First-principles data

r2SCAN with the coupling to phonons predicts that ZrTiAs [I4/mmm] has a Sommerfeld coefficient γ in r2SCAN of 3.72 mJ/(mol K²).
LDA gives In4P3Sb [P-43m] (remark: without LO-TO splitting) a highest zone-center phonon frequency of 305 cm-1.
In experiments on CuBr (F-43m) at ambient pressure, the longitudinal speed of sound is 3.33 km/s (single crystal, low temperature, resonant Brillouin scattering) and the Debye temperature is 207 K (300 K). PBEsol predicts that γ-cuprous bromide (at 1 GPa) has a Poisson's ratio (Hill average) of 0.405, a longitudinal speed of sound in a polycrystal of 3.709 km/s, a transverse speed of sound in a polycrystal of 1.480 km/s and an elastic Debye temperature of 179.6 K.
r2SCAN+rVV10 predicts that Ba2BiO6Sc [Fm-3m] has a volume of 14.6 Å³/atom.
Experimentally, Zr (P63/mmc) at ambient pressure has a resistivity of 41.7 μΩ cm (273 K). Experimentally, Zr (hcp, P63/mmc) has an electron–phonon coupling constant of 0.41 (by McMillan's formula, Coulomb pseudopotential taken as 0.13). Experimentally, Zr (α hcp, P63/mmc) at ambient pressure has a resistivity of 40 μΩ cm. r2SCAN predicts that alpha-zirconium (at 2 GPa) has a lowest optical phonon at the zone centre (negative if imaginary) of 87.13 cm⁻¹, a resistivity from phonons at 300 K (in the basal plane) of 44.06 μΩ cm, a resistivity from phonons at 300 K (along c) of 36.95 μΩ cm, an electron-phonon coupling constant λ of 0.546 and an electrons' mean free path at 300 K of 3.929 nm.
GFN1-xTB (tight binding) predicts that Si9Sn [I-4m2] (at the lattice parameters of GeSi9) has a computed smallest direct gap of 0.320 eV.
Experimentally, SiO2 (P3121) has a = 4.913, c = 5.405 Å (alpha-quartz, powder XRD). PBEsol predicts that low quartz (silicon dioxide) has a lattice constant a of 4.950 Å and a lattice constant c of 5.442 Å.
PBE+D3 predicts that brucite MgH2O2 [P-3m1] (+3% biaxial strain in the (0001) plane, other dimensions held) has a computed smallest direct gap of 4.296 eV.
LAK gives AuCa3Na2Sb3 [Amm2] a formation energy of -0.82 eV/atom.
r2SCAN+rVV10, for the best-conducting or the mean polarisation gives ClSZr [Cmcm] an energy of the lowest plasmon for the best-conducting or the mean polarisation of 2.43 eV.
HSE06 gives FO6P2Y [I-42d] a computed least direct gap of 7.85 eV.
When unstrained LiO (P63/mmc) is measured, the optical gap is 3.0 eV (powder, 295 K, UV/Vis diffuse reflectance). PBE gives Föppl-structure lithium peroxide (+1.5% (11-20) biaxial strain) a computed band gap of 2.15 eV.
r2SCAN gives Sc3Ga3Al2O12 [Ia-3d] a density of 4.74 g/cm³, an energy above competing phases of 36 meV/atom and a cohesive energy of 6.11 eV/atom.
PBE+D3(BJ) predicts that a sheet of HfTaSe4 [P2/m] (3 layers) has a cleavage energy of 0.56 J/m2.
r2SCAN gives AlCu3 [P-6m2] a resistivity times mean free path, ρλ (in the basal plane) of 11.36 10⁻¹⁶ Ω m² and a resistivity times mean free path, ρλ (along c) of 9.949 10⁻¹⁶ Ω m².
PBEsol gives AlB2-type MgB2 [P6/mmm] a resistivity at 300 K of a square wire 8 nm wide of 16.4 μΩ cm.
As measured, unstrained ScP (Fm-3m) has a band gap of 1.1 eV (p to d gap). r2SCAN gives ScP [Fm-3m] (on the lattice of ScAs) a computed band gap of 0.00 eV.
r2SCAN gives MgNiN [P4/mmm] a volume of 11.4 Å³/atom.
Experiment gives unstrained SiC (3C, F-43m) an electronic permittivity of 6.52 (300 K) and a refractive index of 2.7 (300 K). Experiment gives unstrained SiC (α (4H or 6H)) a size of the birefringence of 0.043 (single crystal, at 589 nm). PBEsol predicts that 3C-silicon carbide (uniaxial ε_[001] = +2.4%, ε⊥ = 0) has a lowest optical phonon at the zone centre (negative if imaginary) of 763.8 cm⁻¹, a mean electronic relative permittivity of 7.145, a long-wavelength refractive index (mean over directions) of 2.673 and a birefringence (extraordinary less ordinary index) of 0.021.
HSE06 gives AlBBeO4 [I2_12_12_1] a computed least direct gap of 7.91 eV.
r2SCAN+rVV10 gives MnNPU [P4/nmm] a largest atomic moment of 3.29 μB, a magnetisation of 0.00 T, a size of the spin polarisation at Fermi level of 0.0 % and a lead of parallel spins over the best other order of -61 meV per magnetic atom.
r2SCAN predicts that Cl4ORbTa [Pmn2_1] has an electronic permittivity of 3.37.
PBEsol gives Al2GaInN4 [P3m1] a computed band gap of 1.10 eV.
r2SCAN predicts that EuHSbZn [P4/nmm] has a computed band gap of 0.00 eV.
r2SCAN+rVV10 predicts that Ga2Se3 (digallium triselenide) [R3m] has a computed excess of a free layer's least direct gap over its band gap of 0.21 eV, a depth of a free layer's highest filled level below the vacuum's of 5.73 eV, a step in the vacuum level across a free layer of 1.27 eV, a computed excess of a free layer's band gap over the crystal's of 0.22 eV and a net moment of a free layer of 0 μB per nm².
DD-r2SCANH with spin-orbit coupling predicts that BiTaO4 (bismuth tantalate) [Pnna] has an excess of the least direct gap over the band gap by DD-r2SCANH of 0.00 eV.
r2SCAN predicts that CsF6LuPb [P3m1] has a computed band gap of 5.57 eV.
PBE gives Ba2RuTaO6 [Fm-3m] a density of states within about 0.2 eV of the Fermi level of 0.350 states/eV per atom, a spin polarisation near the Fermi level of -80.36 % and a largest spin moment on one atom of 0.555 μB.
r2SCAN gives Al4CS4 [I-4] a net magnetic moment of 0.00 μB/atom.
r2SCAN gives Cr2O8RbRu [C2/m] a density of 3.66 g/cm³, an energy above competing phases of 16 meV/atom and a cohesive energy of 4.84 eV/atom.
PBEsol gives NaTlCl3 [Fm-3m] a lowest optical phonon at the zone centre (negative if imaginary) of -91.20 cm⁻¹.
r2SCAN predicts that IrK2NaO6 [Fm-3m] has a volume of 14.2 Å³/atom.